Measured properties

formula	unit-cell volume (measured)
YFe5 (P6/mmm, Z = 1, diffraction)	83.39 Å³, or 13.90 Å³ per atom
CsAgF3 (I4/mcm, Z = 4, diffraction)	358.8 Å³, or 17.94 Å³ per atom
Cr2FeO4 (spinel, Fd-3m, Z = 8)	584.5 Å³, or 10.44 Å³ per atom
HoAu3 (Pmmn, 8 atoms per cell, diffraction)	153.1 Å³, or 19.13 Å³ per atom
AgC4O2N3H4 (C2/c, 56 atoms per cell, 220 K, diffraction)	613.1 Å³, or 10.95 Å³ per atom
La2Ni5C3 (P4/mbm, Z = 2)	279.6 Å³, or 13.98 Å³ per atom
H9PtC4N3Cl2 (C2/c, Z = 8, 120 K, diffraction)	1723 Å³, or 11.33 Å³ per atom
Fe3N (siderazot, P6322, Z = 2)	83.7 Å³, or 10.46 Å³ per atom